Simulation summary

Crystal & Space group & Case & Method & Remark & Bulk modulus [GPa] & experiment \\
\hline
Nb6O13 & C2/m, #12 & - & DFT-r2SCAN & - & 175 & - \\
Tl2Sn2Si2O7 & P-3m1 & - & DFT-r2SCAN & - & 50 & - \\
MgInGaS4 & Imma, #74 & - & DFT-r2SCAN & - & 80 & - \\
antiperovskite Cu4N & - & - & DFT-PBEsol & - & 165 & - \\
MgTa4Pt5 & P4/mmm, #123 & - & DFT-r2SCAN & - & 226 & - \\
ZrPdAgAl & F-43m, #216 & - & DFT-r2SCAN & - & 144 & - \\
Ga3VO7 & R3m, #160 & - & DFT-r2SCAN & - & 153 & - \\
Mg2HfTiO6 & R3 & - & DFT-r2SCAN & - & 166 & - \\
Zr2Se3S3 & Pm & - & r2SCAN+rVV10 & - & 38 & - \\
RbVO3 & Pbcm & - & r2SCAN+rVV10 & - & 34 & bulk modulus = 42.9 GPa (single crystal, isothermal, linear P-V fit, single-crystal XRD) \\
BaMo3S3 & P6_3/m, #176 & - & DFT-r2SCAN & - & 67 & - \\
GdMoO5 & P21/c & - & DFT-r2SCAN & - & 72 & - \\
VWMo3 & Cmcm, #63 & - & DFT-r2SCAN & - & 267 & - \\
Ni3Cu & Imm2, #44 & - & DFT-r2SCAN & - & 203 & - \\
BaPdSiGe2 & I4mm, #107 & - & PET-OMat-S (machine-learned potential) & - & 67 & - \\
ZrIrSn & P-62m & - & DFT-r2SCAN & - & 172 & - \\
two-layer pseudowollastonite (CaSiO3) & - & - & DFT-r2SCAN & - & 89 & bulk modulus = 76 GPa (single crystal, single-crystal XRD in diamond anvil cell to 13.6 GPa) \\
TiVC & Pnma, #62 & - & DFT-r2SCAN & - & 187 & - \\
KSbP2S6 & P21 & - & DFT-r2SCAN & - & 15 & - \\
Sc4SiS2 & Cmcm, #63 & - & DFT-r2SCAN & - & 95 & - \\
BiAsTeSe2 & R3m, #160 & - & r2SCAN+rVV10 & - & 35 & - \\
CoAu3 & P4/mmm & - & MACE-MPA-0 (machine-learned potential) & not the ground state & 144 & - \\
Zr2MoN2 & I4/mmm, #139 & - & DFT-PBEsol & - & 250 & - \\
GeCr2VS6 & R3, #146 & - & MACE-MPA-0 (machine-learned potential) & - & 71 & - \\
SrRhGe3 & I4mm & - & DFT-r2SCAN & - & 90 & - \\
Tl3CoCl5 & I4/mcm, #140 & - & r2SCAN+U+rVV10 & - & 24 & - \\
SrPb2Te3 & Immm, #71 & lattice parameters set to SrSn2Te3 values & PET-OMat-S (machine-learned potential) & - & 45 & - \\
DyZnAsO & P4/nmm, #129 & - & DFT-r2SCAN & - & 85 & - \\
CdPbSbAs & Cc & - & r2SCAN+rVV10 & - & 45 & - \\
PbGe2SeTe2 & I4/mmm & - & DFT-PBEsol & - & 54 & - \\
LaThPd6 & P4/mmm, #123 & - & DFT-r2SCAN & - & 132 & - \\
CrFeCo2 & Ama2, #40 & - & DFT-r2SCAN & - & 148 & - \\